## MgHg (Pm-3m)
DFT-PBEsol results
isotropically averaged linear thermal expansion coefficient (TEC) at 300 K: 25.34 10⁻⁶/K
average Grüneisen parameter at 300 K: 2.148
isobaric heat capacity at 300 K: 51.02 J/(mol K)
S at 298.15 K: 90.98 J/(mol K)

## Li4O5W (#79)
r²SCAN+U, harmonic, at constant volume results
harmonic lattice specific heat at T = 298 K at the r²SCAN+U level: 183 J/(mol K)

## Ti3SiRu4 (Im-3m)
PET-OMAD-S (machine-learned potential) results
isotropically averaged linear thermal expansion coefficient (TEC) at 300 K: 7.476 10⁻⁶/K
average Grüneisen parameter at 300 K: 1.841
isobaric heat capacity at 300 K: 181.60 J/(mol K)
S at 298.15 K: 198.88 J/(mol K)

## Bi2Se6Sn3 (#12)
a learned potential, harmonic, on a structure that the potential relaxed and DFT didn't results
upper-to-lower edge frequency ratio of the lowest phonon band gap (machine-learning potential, 1 if no gap): 1
zero-point vibrational energy (ZPVE) from a machine-learning interatomic potential: 17.2 meV atom⁻¹
S_vib (298 K, MLIP): 527 J/(mol K)

## L12 Ga3Sc
DFT-PBEsol results
lowest zone-center optical phonon frequency (negative if imaginary): 135.4 cm-1
isotropically averaged linear thermal expansion coefficient (TEC) at 300 K: 17.55 10⁻⁶/K
average Grüneisen parameter at 300 K: 1.854
isobaric heat capacity at 300 K: 98.72 J/(mol K)
S at 298.15 K: 139.72 J/(mol K)

## RbAuBr3Cl (Pc)
PBEsol, harmonic results
ratio of upper to lower edge frequency of the lowest phonon band gap (PBEsol, 1 if no gap): 1.36
ZPE (PBEsol): 19.9 meV atom⁻¹
vibrational contribution to the entropy at T = 298 K from DFT-PBEsol: 299.4 J/(mol K)

## antifluorite lithia (Li2O), at 10 GPa
PET-OMAD-S (machine-learned potential) results
lowest zone-center optical phonon frequency (negative if imaginary): 528.5 cm-1
isotropically averaged linear thermal expansion coefficient (TEC) at 300 K: 12.68 10⁻⁶/K
average Grüneisen parameter at 300 K: 1.217
isobaric heat capacity at 300 K: 48.57 J/(mol K)
S at 298.15 K: 30.42 J/(mol K)
observed: Li2O (Fm-3m) at ambient pressure: linear thermal expansion coefficient = 33.6 10⁻⁶/K (300 to 1280 K, mean linear coefficient), heat capacity = 13 cal/(mol K) (298 K), standard entropy = 37.6 J/(mol K) (298 K)

## InPd2Y (#225)
DFT-PBEsol results
lowest zone-center optical phonon frequency (negative if imaginary): 81.02 cm-1
isotropically averaged linear thermal expansion coefficient (TEC) at 300 K: 15.31 10⁻⁶/K
average Grüneisen parameter at 300 K: 2.503
isobaric heat capacity at 300 K: 102.04 J/(mol K)
S at 298.15 K: 174.96 J/(mol K)